Simulation summary

Calculations on Ba3GeSe5 (space group Pnma, orthorhombic) with r2SCAN+rVV10 yield an atomic volume of 30.8 Å3/atom.
With r²SCAN, we obtain for HfPd7Ga2 (space group I4/mmm, tetragonal) an atomic volume of 16.1 Å3/atom.
Calculations on LiCaYPd2 (space group Pnma) with PBEsol yield an atomic volume of 21.7 Å3/atom.
Calculations on ZrTeSe (space group Cm, monoclinic) with MACE-MPA-0 (machine-learned potential) yield an atomic volume of 24.8 Å3/atom.
Calculations on La2Cd2Ge (space group Cmcm, orthorhombic) with MACE-MPA-0 (machine-learned potential) yield an atomic volume of 28.5 Å3/atom.
Calculations on KNd3Te4 (space group P63/mmc) with r2SCAN+rVV10 yield an atomic volume of 34.2 Å3/atom.
With PBEsol, we obtain for KScC2O6 (space group R-3, rhombohedral) an atomic volume of 12.8 Å3/atom.
With r²SCAN, we obtain for Mg7Cd5O12 (space group P-3m1, trigonal) an atomic volume of 10.9 Å3/atom.
With r2SCAN+rVV10, we obtain for NaAlTe2 (space group I4/mcm, tetragonal) an atomic volume of 28.7 Å3/atom.
With r²SCAN, we obtain for BIT (space group I-43d, cubic) an atomic volume of 16.5 Å3/atom. When Bi4Ti3O12 (Fmmm) is measured, the volume is 12.97 Å³/atom (diffraction).
Calculations on marcasite-type ruthenium ditelluride (space group Pnnm, orthorhombic) with PET-MAD-S 1.6 (machine-learned potential) yield an atomic volume of 23.1 Å3/atom. In experiments on it, the volume is 22.66 Å³/atom (diffraction).
With rSCAN, we obtain for Ga3BP4 (space group P-4m2, tetragonal) an atomic volume of 17.9 Å3/atom.